TaSiC2 in P-4m2, #115 was studied in GGA-PBEsol, where its incompressibility equals 205 GPa. Cs2CaBrCl3 in Cmcm was studied in HSEsol, where its calculated band gap equals 5.92 eV. CaAuSb in P63mc was studied in GGA-PBE, where its D_calc equals 7.86 g/cm³, its ΔE vs. competing phases equals -141 meV atom⁻¹, its atomisation energy per atom equals 3.37 eV per atom and its D(E_F) equals 0.03 per eV per atom. CrNaF3 perovskite was studied in r2SCAN+U, where its calculated E_g^dir equals 1.83 eV. Zn2RhSr in R-3m, #166 was studied in r²SCAN, where its D_calc equals 6.85 g/cm³, its atomisation energy per atom equals 2.93 eV per atom and its D(E_F) equals 0.35 per eV per atom. SnS in Fm-3m (on the lattice of PbS) was studied in PBEsol+SOC (remark: doubtful: the gap is so narrow that the bands may be crossed or inverted), where its calculated direct gap E_g,dir equals 0.117 eV. In experiments on unstrained SnS (alpha-SnS, orthorhombic Pnma), the smallest direct gap is 1.3 eV (single crystal, 300 K, spectroscopic ellipsometry). The (100) surface of AlGa3Ni2La2 in Cmmm, #65 (10.6 Å thick layer) was studied in PW91, where its work function equals 3.53 eV. Within GGA-PBE, FeRbSi2O6 in Fdd2, #43 is found to have a formation energy per atom of -2.25 eV per atom. AgCs2BSe4 in P-1, #2 was studied in r2SCAN+rVV10, where its cell volume per atom equals 31.4 Å3/atom. Within HSE, SnCaLi2 in Fm-3m, #225 is found to have a net magnetization of 0.00 μB/atom. Within r2SCAN, quasi-harmonic to first order, NaLuSiO4 in Pnma is found to have an α_V/3 at 300 K (r2SCAN) of 8.0 ppm/K, a r2SCAN average linear TEC in the range 300–1000 K of 9.3 ppm/K, a Grüneisen γ (300 K, r²SCAN) of 1.10 and a thermal pressure coefficient αK_T at 300 K calculated with r²SCAN of 2.59 MPa/K. Within HSE, cubic perovskite CsCdF3 in Pm-3m is found to have a calculated band gap of 5.42 eV. Within r2SCANh, Zn4RbP3 in P4/mmm, #123 is found to have a calculated E_g^dir of 1.00 eV and a D_calc of 4.42 g/cm³. Within SevenNet-0 (machine-learned potential), Hg2ZnS3 in P3m1 (remark: without LO-TO splitting) is found to have a highest optical phonon frequency at Γ of 289 cm-1. Within VASP (PBE+U), Ba in 10 nm of Al7Ga12In17N36 is found to have a trap level above the valence band edge of 1.099 eV, an electron capture barrier of 0.107 eV, a log10 of the SRH recombination lifetime of -8.80 s and a log10(IQE) at J = 10 A cm⁻² of -0.916 %. antifluorite Na2Se in Fm-3m (+3% biaxial strain in the (001) plane, other dimensions held) was studied in GW (G0W0@PBE), where its calculated direct gap E_g,dir equals 3.442 eV. Tm2YbMg in Fm-3m was studied in GGA-PBE, where its cell volume per atom equals 28.5 Å3/atom. Ni4MnMg in F-43m, #216 was studied in r²SCAN, where its net magnetization equals 1.01 μB/atom. Within r²SCAN, CoFe5Mn4 in P4mm, #99 is found to have a cell volume per atom of 12.6 Å3/atom. Within r²SCAN, BaSO4 in P-1, #2 is found to have a ΔE vs. competing phases of 37 meV atom⁻¹. GaNaSi2O6 in P2, #3 (ISPIN = 1) was studied in r²SCAN, where its cell volume per atom equals 14.3 Å3/atom. In experiments on GaNaSi2O6 (C2/c), the volume is 10.44 Å³/atom (296 K, diffraction). Within r²SCAN, Pb(BF4)2 in C2 is found to have a net magnetization of 0.00 μB/atom. rhombohedral KIO3 was studied in r2SCAN+rVV10, where its pressure derivative of the average refractive index (dn/dP) equals 45.12 10⁻³ per GPa, its max. stress optical coefficient (SOC) equals 40.75 per TPa, its largest longitudinal-mode acousto-optic figure of merit equals 109.7 10⁻¹⁵ s³/kg and its Brillouin figure (n⁷p²/ρv)_max equals 2235.1 10⁻⁹ m² s/kg. Within HSEsol, AlCsTeS in Cc, #9 is found to have a cell volume per atom of 35.8 Å3/atom. Within GGA-PBE, InGaAl2O6 in R3 is found to have a static dielectric constant κ of 14.0. L12 Ir3Zr in Pm-3m, #221 was studied in SCAN, where its formation energy per atom equals -0.86 eV per atom. CoScF5 in Cmcm, #63 was studied in r²SCAN, where its maximum local spin moment equals 2.790 μ_B. Within GGA-PBEsol, a neutral Si interstitial in GeSi3 in P21/m (32-atom cell, Ge-rich) (remark: doubtful: it includes the strain energy of another functional's geometry) is found to have an E_form of 2.62 eV. Hf2CO in P-3m1, #164 was studied in SevenNet-0 (machine-learned potential), where its lowest Γ-point phonon frequency excluding acoustic modes (imaginary reported as negative) equals 107.1 cm-1. BeLiBr3 in C2/m, #12 was studied in r²SCAN, where its optical dielectric constant equals 3.31. Within PBEsol+DMFT at 600 K with U = 5.1 eV, TaTiO4 in Cmmm, #65 (u: 5.1, double counting: following, kelvin: 600) is found to have a magnetic-ion contribution to the states at the poorer edge of the DMFT gap (0 if there is no gap or a wide band sets it) of 0.0 %. Within r²SCAN, Ti2GaNaO6 in Amm2, #38 (ISPIN = 1) is found to have a calculated E_g^dir of 3.14 eV.